According to DFT (r2SCAN), TaVO4 (I4_1md, tetragonal) has an energy of formation of -3.0 eV/atom.

According to DFT (r2SCAN), BaWO3 (Pm-3m, cubic) has a largest atomic moment of 0.59 μB, a magnetisation of 0.00 T, a size of the spin polarisation at Fermi level of 0.00 % and a lead of parallel spins over the best other order of -23 meV per magnetic atom.

At the DFT (r2SCAN) level, Al4CON2 (I-42m, tetragonal) shows an electron Frohlich coupling of 0.811, an electron polaron binding of 82 meV, an electron polaron mass of 0.48 m_e, a hole Frohlich coupling of 1.38, a hole polaron binding of 141 meV and a hole polaron mass of 1.4 m_e.

According to PET-OMat-S (machine-learned potential), ZnSe has a volume of 24 Å³/atom. Experimentally, it has a volume of 22.76 Å³/atom (diffraction).

At the DFT (r2SCAN) level, ErV2Ga4 (I4/mmm, tetragonal) shows a nearest neighbours (Ga–Ga) of 2.58 Å, a nearest neighbours (V–V) of 2.64 Å and a nearest neighbours (Er–Ga) of 2.83 Å.

According to DFT (r2SCAN), SrCaMg2 (P4/mmm, tetragonal) has a field gradient Vzz (Sr) of -1.18 ×10²¹ V/m², a field gradient's asymmetry (Sr) of 0.03, a quadrupole coupling size (Sr) of 8.73 MHz, a highest NQR line (Sr) of 1.46 MHz, a field gradient Vzz (Ca) of 0.57 ×10²¹ V/m² and a field gradient's asymmetry (Ca) of 0.01.

According to r2SCAN+U, Sr3Fe3NbSi2O14 (P321) has a mean Bader basin volume (Sr) of 17.3 Å³, a mean Bader basin volume (Fe) of 8.7 Å³, a mean Bader basin volume (Nb) of 8.8 Å³, a mean Bader basin volume (Si) of 2.9 Å³ and a mean Bader basin volume (O) of 15.4 Å³.

According to DFT (r2SCAN), Sc2UO6 (P4_2/mnm, tetragonal) has an electron mass (in the ab plane) of 25 m_e.

At the DFT-PBEsol level, Mg2Cd2Se3Te (C2) (remark: without LO-TO splitting) shows a top optical phonon of 284 cm-1.

At the r2SCAN with HSE06 band edges level, interstitial H in Li8PbO6 (R-3) (remark: further charges may be stable) shows a unpaired electrons (charge +1) of 0.00 and a unpaired electrons (charge 0) of 1.

According to r2SCAN+rVV10, AlF3(10-11) covered by MgTiO3(0001) has a work of separation of 1.00 J/m², a shortest distance across of 1.80 Å and an interface dipole of -3.57 eV.

According to DFT (r2SCAN), Hf6Ir7Al16 (Fm-3m, cubic) has a volume of 16 Å³/atom.

According to DFT (r2SCAN), NaEuO2 (C2/c, monoclinic) has an energy of formation of -2.6 eV/atom.

According to PBEsol+SOC, CsPbCO3F (P-6m2) has a volume of 18 Å³/atom. In the lab, it shows a volume of 18.35 Å³/atom (293 K, diffraction).

According to r2SCAN+rVV10 with HSE06 band edges, the TaSb2(001)/monoclinic HfO2(11-1) interface (remark: this method failed a lab check: a barrier's change between two metals on one substrate) has an electron barrier of 1.54 eV and a hole barrier of 4.12 eV.

According to r2SCAN+U shifted to the HSE06 gap, CrPO4 (P-1) has an onset of direct absorption at 1 per μm of 3.87 eV, a calculated onset above band gap of 0.25 eV, an onset of direct absorption at 10 per μm of 5.23 eV, a direct absorption at 589 nm of 0.00 per μm and an efficiency of an ideal solar cell 0.5 μm thick by direct absorption of 0.2 %.

According to r2SCAN+U, Na2USnCl8 (P2/m, monoclinic) has an electron density of states mass of 17 m_e, an effective density of conduction states at 300 K of 1.8e+21 per cm³, a distance to the next conduction band of its spin of 0.43 eV, a distance to the conduction bottom of the other spin of 1.05 eV, a hole mass of 0.89 m_e and a hole density of states mass of 2.3 m_e.

At the PBEsol + SOC level, NiAs-type IrSn shows a phonon energy below which half of the resistivity at 77 K lies of 8.0 meV.

According to r2SCAN+rVV10, monoclinic MoO2(100) covered by Al(111) has a work of separation of 2.06 J/m², a shortest distance across of 1.80 Å and a contact potential of -0.207 eV.

At the DFT (r2SCAN) level, Ta4W (I4/m) shows a shear modulus of 75.7 GPa, a Young's modulus of 204 GPa, a Poisson ratio of 0.34, a density of 17.1 g/cm³, a hydrostatic bulk modulus of 219 GPa and a universal anisotropy index of 0.05. In the lab, Ta0.8W0.2 (alloy, Im-3m) shows a Young's modulus of 269 GPa (polycrystal, powder metallurgy, read from smoothed curve).

According to DFT (r2SCAN), a (110)-oriented TaCuZn2 surface (P4mm, tetragonal) (t_film = 7.9 Å) has a mean distance to the nearest neighbour of 2.569 Å, a distance between the film's outermost nuclei of 6.260 Å and a shortest distance between two atoms of 2.483 Å.

According to DFT (r2SCAN), Pd2InTe (P-6m2, hexagonal) has a volume of 21 Å³/atom.

According to hybrid DFT (HSE06), La5Nd3O12 (I2_12_12_1, orthorhombic) (remark: 4f moments left out) has a net moment of 0.0 μB/atom.

At the r2SCAN+rVV10 level, CuTc2O8 (P-1, triclinic) shows a hole mass (at 19° from [01−1]) of 5.8 m_e and a hole mass (at 24° from [111]) of 40 m_e.